Simulation summary

compound & space group & case & method & remark & result & observed \\
\hline
BaSn$_5$ & No. 191 & - & r2SCAN & - & lowest principal value of ρ$_e$-ph at room temperature from the r2SCAN functional 40.73 μΩ-cm; resistivity anisotropy ρ$_{max}$/ρ$_{min}$ (r2SCAN) 3.91; resistivity due to phonon scattering at 77 K, calculated with Ziman's formula 13.23 μΩ-cm; r2SCAN relative temperature coefficient of the electron-phonon resistivity, d(ln ρ)/dT, at room temperature 0.34 % per K; Drude relaxation time at room temperature (r2SCAN) 2.1 fs; r2SCAN plasma frequency 6.55 eV & - \\
belloite (Cu(OH)Cl) & - & - & HSE06 & - & calculated direct band gap 3.33 eV & - \\
2H-CuAlO2 & P63/mmc & - & PET-OMat-S (machine-learned potential) & - & mean atomic volume 10.2 A^3/atom & volume = 9.99 Å³/atom (diffraction) \\
CaYF$_5$ & No. 123 & - & r2SCAN & - & net magnetization 0.00 μB/atom & - \\
Sc3MnC4 & Immm, orthorhombic & NSP calculation & r2SCAN & - & bulk modulus 189 GPa & - \\
AuAg$_2$In & No. 164 & - & LDA+SOC & doubtful & mean density of states in a window of roughly ±0.2 eV centred on E$_F$ 0.338 states/eV per atom; ⟨v$_F$⟩ 8.789 10⁵ m/s & - \\
AlB2-type niobium diboride & No. 191 & under 8 GPa pressure & LAK & - & mean atomic volume 9.2 A^3/atom & - \\
rock-salt scandium phosphide & - & under 8 GPa pressure & PBEsol & - & mean density of states in a window of roughly ±0.2 eV centred on E$_F$ 0.133 states/eV per atom; direction-averaged Drude plasma frequency 3.572 eV; ρ × λ (directional average) 30.29 10⁻¹⁶ Ω m² & - \\
Si$_3$N$_2$H$_3$Cl$_7$ & No. 8 & - & r2SCAN+D4 & - & mean atomic volume 23.2 A^3/atom & - \\
AgGaTe2 & I-42d & - & PBEsol & doubtful: the gap is so narrow that the bands may be inverted & electron effective mass m* 0.03 m0 & - \\
InGaSbAs & Cm & - & r2SCAN & - & mean atomic volume 28.8 A^3/atom & - \\
indium(I) iodide & No. 63 & under 3 GPa pressure & LDA & - & hole effective mass (harmonic mean over directions) 0.095 m0 & - \\